| formula | space group | case | theory | result | expt. |
|---|---|---|---|---|---|
| PbCdOCl$_{2}$ | C2/m | element: Pb | PBEsol, harmonic | PBEsol first phonon gap edge ratio (upper/lower, 1 if gapless) 1.08; phonon zero-point energy (ZPE) with the PBEsol functional 30.8 meV/atom; phonon entropy at 298 K calculated with the PBEsol functional 190.5 J/(mol K); harmonic C$_{v}$(298 K) from PBEsol 116.0 J/(mol K); normalized first moment of the Pb partial phonon DOS (PBEsol) 78 cm^-1; 1D u$_{rms}$ (Pb, 298 K, PBEsol) 0.129 Å | - |
| monoclinic AlNbO$_{4}$ | - | - | r2SCAN, quasi-harmonic to first order, at constant pressure | C$_{P}$ (r²SCAN, T = 300 K) 105.6 J/(mol K) | heat capacity 98.88 J/(mol K) (polycrystal, 273 K, DSC) |
| Cr3Si-type Nb$_{3}$Pt | - | temperature: 300 | PET-OMAD, anharmonic (SCPH), at 300 K (on a structure that the potential relaxed and DFT didn't) | equilibrium volume at 300 K (SCPH, MLIP) 17.01 Å^3/atom; SCPH vibrational entropy S$_{vib}$ at 300 K (MLIP) 146.0 J/(mol K) | volume 16.96 Å³/atom (diffraction) |
| antifluorite Mg2Sn | Fm-3m | at 0.5 GPa | DFT-PBEsol | lowest optical-branch frequency at the BZ center (negative for an imaginary mode) 194.4 cm^-1; orientation-averaged linear thermal expansion coefficient α$_{L}$(300 K) 15.47 ppm/°C; Grüneisen γ(300 K) 1.379; heat capacity at 300 K under constant pressure 72.15 J/(mol K); entropy at 298.15 K 102.00 J/(mol K) | Mg2Sn (Fm-3m) at ambient pressure: linear thermal expansion coefficient 15 10⁻⁶/K (293 K), Grüneisen parameter 1.27 (high-temperature value, thermal expansion), heat capacity 72.5 J/(mol K) (300 K), standard entropy 101.5 J/(mol K) (298 K) |
| GaSbO$_{4}$ | I4$_{1}$md | temperature: 300 | PET-MAD, anharmonic (SCPH), at 300 K, on a structure that the potential relaxed and DFT didn't | equilibrium volume at 300 K (SCPH, MLIP) 10.91 Å^3/atom; SCPH vibrational entropy S$_{vib}$ at 300 K (MLIP) 97.8 J/(mol K) | - |
| Al3As2Sb | I-4m2 | - | PET-OMAD-S (machine-learned potential) | lowest optical-branch frequency at the BZ center (negative for an imaginary mode) 69.10 cm^-1; orientation-averaged linear thermal expansion coefficient α$_{L}$(300 K) 3.346 ppm/°C; Grüneisen γ(300 K) 0.404; heat capacity at 300 K under constant pressure 134.64 J/(mol K); entropy at 298.15 K 180.18 J/(mol K) | - |
| RuCoSi$_{2}$ (ruthenium cobalt silicide) | P4/mmm | - | DFT-PBEsol | lowest optical-branch frequency at the BZ center (negative for an imaginary mode) 133.3 cm^-1; orientation-averaged linear thermal expansion coefficient α$_{L}$(300 K) 10.52 ppm/°C; basal-plane linear expansion coefficient α$_{⊥}$ at 300 K 13.93 ppm/°C; linear expansion coefficient α$_{∥c}$ at 300 K 3.718 ppm/°C; Grüneisen γ(300 K) 2.469; heat capacity at 300 K under constant pressure 92.04 J/(mol K) | - |
| PtO | P42/mmc | - | r2SCAN, harmonic, at constant volume | isochoric heat capacity at 298 K from r2SCAN harmonic lattice dynamics 37.6 J/(mol K) | - |
| BiB$_{3}$O$_{6}$ | C2 | - | r2SCAN+rVV10, quasi-harmonic to first order, at constant pressure, with the electrons' part, if any | C$_{P}$ (r²SCAN, T = 300 K) 142 J/(mol K) | heat capacity 169 J/(mol K) (323 K) |
| NiAs-type PtSn | - | - | DFT-PBEsol | lowest optical-branch frequency at the BZ center (negative for an imaginary mode) 76.81 cm^-1; orientation-averaged linear thermal expansion coefficient α$_{L}$(300 K) 9.397 ppm/°C; basal-plane linear expansion coefficient α$_{⊥}$ at 300 K 10.40 ppm/°C; linear expansion coefficient α$_{∥c}$ at 300 K 7.389 ppm/°C; Grüneisen γ(300 K) 2.029; heat capacity at 300 K under constant pressure 49.76 J/(mol K) | heat capacity 50.2 J/(mol K) (298.15 K) |
| AgPt | P-3m1 | - | DFT-PBEsol | entropy at 298.15 K 81.46 J/(mol K) | - |
| B2 RhAl | Pm$\bar{3}$m | - | DFT (LDA) | orientation-averaged linear thermal expansion coefficient α$_{L}$(300 K) 8.299 ppm/°C; Grüneisen γ(300 K) 1.966; heat capacity at 300 K under constant pressure 45.22 J/(mol K); entropy at 298.15 K 49.40 J/(mol K) | - |
| Tb2Mo2C3 | C2/m | - | PBEsol, quasi-harmonic to first order, at constant pressure, with the electrons' part, if any | constant-pressure heat capacity at 300 K calculated with PBEsol 140.0 J/(mol K) | - |
| YTe (yttrium telluride) | P$\bar{6}$m2 | - | PET-OMAD-S (machine-learned potential) | entropy at 298.15 K 79.66 J/(mol K) | - |
| matlockite-type SrFBr | P4/nmm | - | DFT-PBEsol | lowest optical-branch frequency at the BZ center (negative for an imaginary mode) 90.94 cm^-1; orientation-averaged linear thermal expansion coefficient α$_{L}$(300 K) 23.12 ppm/°C; Grüneisen γ(300 K) 1.688; heat capacity at 300 K under constant pressure 73.23 J/(mol K); entropy at 298.15 K 107.85 J/(mol K) | - |
| Na2LiCo3O6 | C2/m | - | DFT-PBEsol | orientation-averaged linear thermal expansion coefficient α$_{L}$(300 K) 13.39 ppm/°C; Grüneisen γ(300 K) 1.742; heat capacity at 300 K under constant pressure 226.9 J/(mol K); entropy at 298.15 K 179.5 J/(mol K) | - |
| NaAlSiO$_{4}$ | I$\bar{4}$ | - | a learned potential, harmonic, at constant volume, on a structure that the potential relaxed and DFT didn't | harmonic heat capacity at 298 K by a learned potential 114.8 J/(mol K) | NaAlSiO4 (nepheline, P63): heat capacity 28.38 cal/(mol K) (298 K) |
| AlB$_{3}$N$_{4}$ | Cm | - | PET-OMAD-S (machine-learned potential) | orientation-averaged linear thermal expansion coefficient α$_{L}$(300 K) 2.337 ppm/°C; Grüneisen γ(300 K) 0.798; heat capacity at 300 K under constant pressure 89.20 J/(mol K); entropy at 298.15 K 47.472 J/(mol K) | - |
| CuV$_{2}$O$_{4}$ (copper vanadium oxide) | Fd$\bar{3}$m | double counting: following, kelvin: 600 | PBEsol+DMFT at 600 K | DMFT magnetic-ion character of the band-edge states (lesser of the two edge values, 0 if there is no gap or a broad band defines it) 0.0 %; electronic heat capacity coefficient by DMFT 162.4 mJ/(mol K²) | - |
| hexagonal ZnSe | - | - | DFT-PBEsol | entropy at 298.15 K 72.80 J/(mol K) | ZnSe (cubic, F-43m): standard entropy 71.1 J/(mol K) (298 K) |
| Cs$_{2}$KLa$_{3}$S$_{6}$ (cesium potassium lanthanum sulfide) | C2/m | - | DFT-PBEsol | orientation-averaged linear thermal expansion coefficient α$_{L}$(300 K) 14.71 ppm/°C; Grüneisen γ(300 K) 1.378; heat capacity at 300 K under constant pressure 291.5 J/(mol K); entropy at 298.15 K 464.6 J/(mol K) | - |
| TaZn2 | Fd-3m | element: Zn | PBEsol, harmonic, at constant volume | harmonic C$_{v}$(298 K) from PBEsol 70.5 J/(mol K) | - |
| Ta | Im$\bar{3}$m | - | PET-OMAD-S (machine-learned potential) | orientation-averaged linear thermal expansion coefficient α$_{L}$(300 K) 7.743 ppm/°C; Grüneisen γ(300 K) 1.801; heat capacity at 300 K under constant pressure 24.64 J/(mol K); entropy at 298.15 K 43.13 J/(mol K) | linear thermal expansion coefficient 6.6 10⁻⁶/K (fibre), Grüneisen parameter 1.8, heat capacity 25.31 J/(mol K) (300 K), standard entropy 41.5 J/(mol K) (298.15 K, evaluated compilation) |
| LuN | Fm-3m | - | DFT-PBEsol | orientation-averaged linear thermal expansion coefficient α$_{L}$(300 K) 8.078 ppm/°C; Grüneisen γ(300 K) 1.711; heat capacity at 300 K under constant pressure 41.72 J/(mol K); entropy at 298.15 K 46.62 J/(mol K) | - |
| PtHg2 | P4/mmm | - | PET-OMAD-S (machine-learned potential) | entropy at 298.15 K 152.58 J/(mol K) | - |
| intermetallic AgAu$_{5}$ | P4/mmm | - | PET-MAD, harmonic (on a structure that the potential relaxed and DFT didn't) | first phononic band gap edge ratio from a machine-learned interatomic potential (upper/lower, 1 when there is no gap) 1; ZPE (MLIP) 15.7 meV/atom; vibrational contribution to the entropy at T = 298 K (ML potential) 295.8 J/(mol K); harmonic heat capacity at 298 K by a learned potential 147.6 J/(mol K) | - |
| rock-salt SnTe | Fm-3m | - | PBEsol, quasi-harmonic to first order, at constant pressure, with the electrons' part, if any | constant-pressure heat capacity at 300 K calculated with PBEsol 51.0 J/(mol K) | heat capacity 51.5 J/(mol K) (298.15 K) |
| full-Heusler ZrNi$_{2}$Sn | - | - | DFT-PBEsol | lowest optical-branch frequency at the BZ center (negative for an imaginary mode) 105.9 cm^-1; orientation-averaged linear thermal expansion coefficient α$_{L}$(300 K) 13.79 ppm/°C; Grüneisen γ(300 K) 2.553; heat capacity at 300 K under constant pressure 100.44 J/(mol K); entropy at 298.15 K 154.56 J/(mol K) | - |
| K2HF | P4/mmm | - | DFT-PBEsol | orientation-averaged linear thermal expansion coefficient α$_{L}$(300 K) 36.53 ppm/°C; Grüneisen γ(300 K) 1.478; heat capacity at 300 K under constant pressure 87.04 J/(mol K); entropy at 298.15 K 117.56 J/(mol K) | - |
| Hf3ZrNi4Sn4 | P-43m | - | DFT-PBEsol | orientation-averaged linear thermal expansion coefficient α$_{L}$(300 K) 7.943 ppm/°C; Grüneisen γ(300 K) 1.562; heat capacity at 300 K under constant pressure 285.4 J/(mol K); entropy at 298.15 K 390.0 J/(mol K) | - |
| intermetallic CaPrPdZn$_{3}$ | Cm | - | a learned potential, quasi-harmonic to first order, at constant pressure, on a structure that the potential relaxed and DFT didn't | MLIP-predicted specific heat at constant pressure at 300 K 148.8 J/(mol K) | - |
| LiBaSb (lithium barium antimonide) | P6$_{3}$/mmc | element: Ba | r2SCAN+rVV10, harmonic, at constant volume | isochoric heat capacity at 298 K from r2SCAN harmonic lattice dynamics 70.2 J/(mol K) | - |